Computed values

We ran r²SCAN on MnPt3 in Cmmm and found that its N(EF) including spin-orbit coupling is 0.77 per eV per atom and its E_coh with spin-orbit coupling is 5.10 eV per atom. When Sr2CoHfO6 in P4/mmm is calculated with HSE06, the calculated Eg (one spin channel) is 2.08 eV. When La on Ba's site in Ba2ZnN2 in I4/mmm is calculated with HSE06 (remark: further charges may be stable), the donor level (+1/0) above Ev is 1.26 eV and the donor ionization energy (+1/0) is 0.01 eV. We ran strained cells' stresses (r²SCAN) on wurtz-stannite Ag2CdSnS4 and found that its longitudinal modulus used as AMSET input is 75 GPa. When ordered NiTe0.5Se0.5 in Amm2 is calculated with r²SCAN, the number of electrons in occupied 4p states per Se atom is 4.5 and the occupied Se 4p band center relative to the Fermi level is -4.25 eV. Measurements on MnTe2 (Pa-3) find a formation enthalpy of -125.6 kJ/mol. We ran HSEsol on pyrite-type MnTe2 in Pa-3 and found that its ΔHf is -0.51 eV per atom. We ran PBEsol on CuAgZnSiSTe3 in P1 (remark: without LO-TO splitting) and found that its maximum zone-center phonon frequency (no LO-TO splitting) is 419 cm⁻¹. We ran r²SCAN+U on BaV(SO4)2 in R-3 (at 300 K) and found that its size of cubic forces relative to harmonic forces in per cent for classical thermal motion is 13, its percent of heat-carrying phonon scattering due to four-phonon processes is 11 and its percentage contribution of tunneling to thermal conductivity is 8. When La2Cu2O5 in P4_2/m is calculated with r²SCAN, the bulk modulus is 140 GPa. When the point defect H_O in Zn2SiO4 phase II (1 in 16) is calculated with TM (remark: doubtful: it includes the strain energy of another functional's geometry), the substitution energy is 5.56 eV. When Sb-121 Mossbauer data on ScTaSbO6 in P4_2nm is calculated with r²SCAN, the chemical isomer shift of antimony with respect to InSb is -0.86 mm/s, the eQV_zz(Sb) is -1.49 mm/s, the principal component of the electric field gradient at the antimony site is 3.40 ×10²¹ V/m² and the Sb-site field-gradient asymmetry parameter is 0.44. We ran r²SCAN on KHg(SO4)2 in P-3 and found that its S–O nearest-neighbor distance is 1.46 angstrom, its Hg–O nearest-neighbor distance is 2.30 angstrom and its K–O nearest-neighbor distance is 2.93 angstrom. When Ti5VAlC3 in R3m is calculated with r²SCAN (remark: doubtful), the largest atomic spin magnetic moment is 1.584 μ_B. Measurements on unstrained MgB2 (P6/mmm) find a band gap of 0 eV (a metal, no gap). We ran LDA on AlB2-type MgB2 in P6/mmm (+3% shear strain between [1-100] and [11-20]) and found that its calculated band-gap energy is 0.00 eV. We ran HSE06 + SOC on electrons in zinc-blende MgSe in F-43m and found that its peak τ-scaled power factor σS²/τ at 900 K under the constraint abs(S) ≥ 100 μV K⁻¹ is 9.6 ×10¹⁰ W/(m K² s). When amorphous Hf53Ti25Si22 oxide is calculated with r²SCAN+rVV10 (remark: a learned potential made the glass), the constant-volume specific heat (harmonic approximation, 100 K) is 0.144 J/(g K), the constant-volume specific heat (harmonic approximation, 150 K) is 0.221 J/(g K), the constant-volume specific heat (harmonic approximation, 200 K) is 0.282 J/(g K), the constant-volume specific heat (harmonic approximation, 250 K) is 0.330 J/(g K), the constant-volume specific heat (harmonic approximation, 300 K) is 0.367 J/(g K) and the constant-volume specific heat (harmonic approximation, 400 K) is 0.416 J/(g K).